Formula  Space group  Case  Method  Remark  Result  lab value
RbTlO2  #166  -  DFT-PBE  -  theoretical band gap 0.84 eV  -
CaAs3  #2  -  r²SCAN+rVV10  -  density 4.78 g/cm³; energy above competing phases -32 meV/atom; cohesive energy 3.54 eV/atom; states at Fermi level 0.02 per eV per atom  density 4.78 g/cm³ (CaP3 type, X-ray density, X-ray diffraction)
1T-HfS2  -  ultrathin sheet, 4 layers  PBE+D3(BJ)  -  mean distance to the nearest neighbour 2.543 Å; height between the outermost atoms 20.21 Å; mean spacing of the layers 5.762 Å  -
RbAg2Cu2Se2S  #63  -  DFT-PBE  -  density 5.25 g/cm³; energy above competing phases 81 meV/atom; cohesive energy 2.96 eV/atom; states at Fermi level 0.30 per eV per atom  -
TlPaS3  #221  -  r²SCAN+rVV10  -  density 6.22 g/cm³; energy above competing phases 25 meV/atom; cohesive energy 5.05 eV/atom  -
Cs3LaF6  #148  -  DFT-HSE06  -  theoretical least direct gap 7.76 eV  -
rhombohedral GeSe  -  -  PBE0  doubtful: the step to a band edge, which was taken from another method's bands, may not hold here  theoretical smallest direct gap 1.053 eV  GeSe (orthorhombic layered, Pnma): smallest direct gap 1.21 eV (300 K, photoreflectance)
delta-Al3Ni2  #164  at 4 GPa  PET-MAD-S 1.6 (machine-learned potential)  -  volume 13.2 Å³ per atom  -
Li4TiAlB4  #166  -  DFT-r2SCAN  -  volume 12.9 Å³ per atom  -
Ge(TeO3)2  #4  -  DFT-HSE06  -  theoretical least direct gap 4.53 eV  -
V2CP MAX phase  -  -  DFT-PBE  -  bulk modulus 227 GPa  -
KFeIr2O8  P2/c  -  r²SCAN+U  -  net magnetic moment 0.00 μB per atom  -
Tl3CuO2  #15  -  DFT-r2SCAN  -  density 8.97 g/cm³; energy above competing phases 42 meV/atom; cohesive energy 3.23 eV/atom  -
BaMgAsH  P3m1  -  DFT-r2SCAN  -  volume 22.5 Å³ per atom  -
B2 AuZn  Pm-3m  +1.6% biaxial strain in the (001) plane  CHGNet 0.3.0 (machine-learned potential)  -  volume 16.3 Å³ per atom  unstrained AuZn (Pm-3m): volume 15.58 Å³/atom (diffraction)
Hg2ZnTe3  #119  -  Stillinger-Weber (force field)  -  lowest optical phonon at the zone centre (negative if imaginary) 44.28 cm⁻¹  -
Li3MnH5  P4/mbm  -  DFT-r2SCAN  -  net magnetic moment 0.00 μB per atom  -
AgMoO2(AsO4)  #62  -  DFT-HSE06  -  theoretical least direct gap 3.33 eV  -
Al2AsSb  P-4m2  -  DFT-PBEsol  -  formation energy -0.24 eV per atom  -
ZnO  #216  +0.75% biaxial strain in the (001) plane  DFT-PBE  -  energy relative to the unstrained cell 0.194 meV/atom; mean in-plane stress, positive in tension 0.338 GPa  -
BeWO4  F-43m  -  SevenNet-0 (machine-learned potential)  -  lowest optical phonon at the zone centre (negative if imaginary) -36.64 cm⁻¹  -
ThPd2  #139  -  DFT-PBE  -  volume 21.2 Å³ per atom  -
WIr2Cu  #123  on the lattice of WIr2Al  DFT (LDA)  -  density of states within about 0.2 eV of the Fermi level 0.759 states/eV per atom; mean Fermi velocity 5.470 10⁵ m/s  -
GeSi3  Fmm2  +1% uniaxial strain along [100]  revPBE  -  theoretical smallest direct gap 0.319 eV  -
Fe2PbSb3O8  #40  -  PBE+U  -  net magnetic moment 0.07 μB per atom  -
Pb2SeTe  #166  +1% biaxial strain in the (0001) plane  GFN1-xTB (tight binding)  -  lowest optical phonon at the zone centre (negative if imaginary) -54.05 cm⁻¹  -
NaVN2  I-42d  -  DFT-r2SCAN  -  net magnetic moment 0.00 μB per atom  -
RbMoI6  #11  -  r²SCAN+rVV10  -  theoretical least direct gap 1.73 eV  -
RhSiP3  #4  -  DFT-r2SCAN  -  theoretical band gap 0.00 eV  -
Pb2InSe2Cl  #186  -  r²SCAN+rVV10  -  density 6.69 g/cm³; cohesive energy 3.34 eV/atom  -
NbTc2Ge  #225  -  DFT-r2SCAN  -  volume 14.9 Å³ per atom  -
CsLuS2  R-3m  -  DFT-r2SCAN  -  electronic permittivity by r2SCAN 4.70  -